CsBiMo2O8 (cesium bismuth molybdate) (space group Pccm) / r²SCAN / formation enthalpy -2.06 eV atom⁻¹
AuGeP (space group R3m) / optB86b-vdW / calculated density 7.60 g/cm³
SrWN3 (space group P1) / r²SCAN / calculated density 7.25 g/cm³ / cohesive energy 5.65 eV atom⁻¹
Al3Pd2Lu (space group P6/mmm) / r²SCAN / calculated density 7.55 g/cm³ / decomposition energy ΔEd (compound minus competing phases) -4 meV per atom / cohesive energy 4.75 eV atom⁻¹ / electronic density of states at the Fermi level N(EF) 0.32 per eV per atom
Na2AgAsCl6 (space group R3) / r2SCAN+rVV10 / net spin moment 0.00 μB/atom
Au3TeBr (space group R3m) / r2SCAN+D4 / calculated density 9.52 g/cm³ / decomposition energy ΔEd (compound minus competing phases) 221 meV per atom
ordered Ti0.5Zr0.5O2 (space group R-3m), under 6 GPa pressure / LAK / average electron effective mass 1.08 m0
Y2C (diyttrium carbide) (space group R-3m), (0001) in-plane biaxial strain of -1% / PBEsol / room-temperature resistivity 45.3 micro-ohm cm; vs measured: unstrained Y2C (R-3m): resistivity = 446 μΩ cm (293 K)
FeCuK2F6 (space group Fm-3m) / r²SCAN / maximum local magnetic moment 3.88 μB / magnetic polarization J 0.00 T / energy of the lowest non-ferromagnetic order relative to the ferromagnetic state -8 meV per magnetic atom
NbFeBr6 (space group P-1) / r2SCAN+U / calculated density 4.72 g/cm³
Y2AgNaS4 (space group R-3m) / r²SCAN / average volume per atom 22.1 Å^3/atom
BiLiTe2 (space group I4_1/amd) / r2SCAN+rVV10 / average electron effective mass 0.06 m0
AlTlSCl2 (space group Pnma) / HSE06 / calculated energy band gap 2.53 eV
PdTiSi (space group F-43m) / PET-OMAD-S (machine-learned potential) / average volume per atom 16.4 Å^3/atom
NaCaSb (space group F-43m) / an optimally tuned hybrid (PBE-based, with a spin-orbit correction) / calculated smallest vertical gap minus fundamental gap at the optimally tuned hybrid level 0.34 eV
KO3Br (space group R3m), (0001) in-plane biaxial strain of +2.4% / PBEsol / average volume per atom 17.0 Å^3/atom; vs measured: unstrained KO3Br (R3m): volume = 16.95 Å³/atom (diffraction)
Heusler Au2ZrIn (space group Fm-3m) / PBE / average volume per atom 19.8 Å^3/atom; vs measured: volume = 19.05 Å³/atom (diffraction)
MgB2O4 (magnesium metaborate) (space group C2/c), gap: HSE06, wavelength: 157, thickness: 500 / r²SCAN / calculated Kane energy EP of the lowest direct interband transition 1.22 eV
Na2Pt (space group I4/mcm) / r²SCAN / net spin moment 0.00 μB/atom
CuSrAs (space group P6_3/mmc) / r2SCAN+rVV10 / calculated density 5.69 g/cm³ / cohesive energy 3.99 eV atom⁻¹
Sc2S3 (space group Fddd), no spin / r²SCAN / calculated density 2.89 g/cm³ / cohesive energy 5.58 eV atom⁻¹; vs measured: Sc2S3 (Fddd): density = 2.89 g/cm³ (pycnometer), cohesive energy = 5.71 eV per atom (heats of formation)
PrAlO3 (praseodymium aluminate) (space group Pm-3m) / r²SCAN / average volume per atom 10.6 Å^3/atom; vs measured: PrAlO3 (R-3c): volume = 10.78 Å³/atom (diffraction)
Sn2PbO3 (space group P2_1/m), atomically thin sheet, thickness of 2 layers / LDA / cleavage energy Ecl 0.48 J/m²
LiPO3 (lithium metaphosphate) (space group P6_4) / r2SCAN+rVV10 / net spin moment 0.00 μB/atom
rhombohedral Bi (space group R-3m), at 1 GPa / PBEsol (remark: without LO-TO splitting) / maximum zone-center phonon frequency (no LO-TO splitting) 97 cm⁻¹; vs measured: Bi (A7, R-3m) at ambient pressure: highest zone-centre phonon = 2.9 THz, or 96.7 cm⁻¹ (A1g mode, pump-probe coherent phonon)
HfSiC2 (space group R3m) / PBEsol (remark: doubtful) / ⟨ε∞⟩ 12.29 / static refractive index n(0) averaged over directions 3.506
rhombohedral germanium telluride / PBEsol / elastic constant C33 57.21 GPa / elastic constant C44 40.97 GPa / Voigt-Reuss-Hill Poisson ratio ν_VRH 0.200 / longitudinal acoustic velocity (polycrystalline average) 3.733 km/s / isotropic aggregate VS 2.286 km/s / ΘD (elastic) 253.2 K; vs measured: Poisson's ratio = 0.27 (resonant ultrasound spectroscopy at room temperature), longitudinal speed of sound = 3.3 km/s (polycrystal, resonant ultrasound spectroscopy), transverse speed of sound = 1.74 km/s (polycrystal, 300 K, resonant ultrasound), Debye temperature = 166 K (calorimetric, from liquid-helium-range heat capacity)
TiMg3N3F (space group R3m), temperature: 300 / r²SCAN / lattice contribution to the thermal conductivity at 300 K, maximized over direction (Boltzmann equation, r2SCAN functional) 10.39 W m-1 K-1 / lowest principal lattice thermal conductivity at 300 K from the phonon Boltzmann equation with r2SCAN force constants 9.46 W m-1 K-1 / highest-to-lowest directional ratio of lattice thermal conductivity κl at 300 K obtained by solving the BTE with r2SCAN force constants 1.10 / directionally averaged lattice thermal conductivity κl at 300 K for a monoisotopic composition (Peierls–Boltzmann equation, r2SCAN) 9.94 W m-1 K-1 / r2SCAN average phonon linewidth-to-frequency ratio at 300 K 2.2 % / coherence fraction κC/(κP + κC) at 300 K from r2SCAN BTE calculations 6 %
TiOBr (titanium oxybromide) (space group Pmmn) / rev-vdW-DF2 / calculated energy band gap 0.00 eV; vs measured: band gap = 1.65 eV (bulk)
TlNO2 (thallium nitrite) (space group P3_1) / PBEsol / calculated density 5.56 g/cm³; vs measured: TlNO2 (CsCl type, Pm-3m): density = 5.7 g/cm³ (single crystal, displacement in xylene)
VH2BO5 (space group P-1) / HSE06 / calculated smallest direct gap 4.57 eV
MnCoS2 (space group Pmn2_1) / r²SCAN / formation enthalpy -0.80 eV atom⁻¹